First-principles data

When K2ZrTiO6 (space group Cm) (+1.6% uniaxial strain along [100]) is calculated with G0W0+BSE, the lowest direct exciton binding energy is 1.001 eV, the excitation energy of the lowest-lying bright excitonic state is 3.571 eV and the n_BSE(589 nm) is 2.017.
We ran DFT-r2SCAN on Ga2Pd2ScBa (space group P-3m1) (remark: metallic, and in good metals electrons carry most of the heat) and found that its electronic thermal conductivity from the Wiedemann–Franz law at 300 K is 15 W m⁻¹ K⁻¹, its bulk-to-shear modulus ratio is 4.66, its compressional wave velocity is 3.63 km/s, its sound velocity v_T (shear mode) is 1.48 km/s, its average elastic wave velocity v_m is 1.68 km/s, its θ_D is 178 K and its κ_ph,min is 0.47 W m⁻¹ K⁻¹.
When Ti3V3Sb2 (space group R32) is calculated with r2SCAN + spin-orbit coupling, the V orbital moment for magnetization along the a axis is -0.013 μB.
We ran DFT-r2SCAN on AlMg4Sc3 (space group Immm) and found that its electric field gradient (EFG) V_zz at aluminum nuclei is -0.70 ×10²¹ V/m², its η_Q(Al) is 0.53, its magnitude of C_Q(Al) is 2.48 MHz and its highest-frequency Al NQR line is 0.710 MHz.
When Zr2Hf (space group P6/mmm) (-1.5% biaxial strain in the (0001) plane, other dimensions held) is calculated with TM, the theoretical bandgap is 0.00 eV. Measurements on unstrained Zr2Hf (phase not stated) find a band gap of 0 eV (a metal, no gap).
When Zn3Ru2Ca (space group P6/mmm) is calculated with DFT-r2SCAN, the bulk resistivity times mean free path along the axis where the product is largest is 37.1 ×10⁻¹⁶ Ω m².
When SnPt2Ce (space group P6_3/mmc) is calculated with DFT-r2SCAN, the density of states at the Fermi level with spin-orbit coupling is 1.11 per eV per atom.
We ran HSEsol on LaCuOS (space group P4/nmm) and found that its average volume per atom is 16.4 Å3/atom. As measured, it has a volume of 17.00 Å³/atom (diffraction).